Computed values

| compound | symmetry | case | method | volume [Å³ per atom] | experimental value |
|---|---|---|---|---|---|
| hexagonal LiFeAlH<sub>6</sub> | P6<sub>3</sub>, #173 | - | r²SCAN | 7.8 | - |
| CePa3Se8 | R-3m | - | r2SCAN+rVV10 | 26.9 | - |
| rhombohedral Lu<sub>2</sub>C<sub>3</sub>N<sub>6</sub> | R32, #155 | +2.25% biaxial strain in the (10-10) plane | AM05 | 15.4 | unstrained Lu2C3N6 (R32): volume 15.16 Å³/atom (293 K, diffraction) |
| monoclinic Zr<sub>2</sub>TiS<sub>2</sub>Se<sub>4</sub> | C2/m, #12 | - | r2SCAN+D3(BJ) | 23.5 | - |
| tetragonal RuPt | P4/mmm, #123 | - | PBEsol | 14.1 | - |
| Ti3Ir2Pt | P4/mmm | - | HSE06 | 14.9 | - |
| orthorhombic TaMoCo | Ima2, #46 | - | r²SCAN | 14.6 | - |
| orthorhombic Li<sub>5</sub>VP<sub>3</sub> | Imm2, #44 | - | r²SCAN | 16.3 | - |
| CaAl2Si2O8 | P-3 | - | PBEsol | 12.9 | CaAl2Si2O8 (P-1): volume 12.86 Å³/atom (diffraction) |
| orthorhombic Rh<sub>3</sub>NiGa<sub>2</sub> | Cmmm, #65 | - | PBEsol | 13.0 | - |
| Ir3In3As4 | Im-3m | - | r2SCAN+rVV10 | 18.3 | - |
| B19 TiPt | Pmma | -2% biaxial strain in the (100) plane | PBEsol | 14.7 | unstrained TiPt (Pm-3m): volume 16.26 Å³/atom (diffraction) |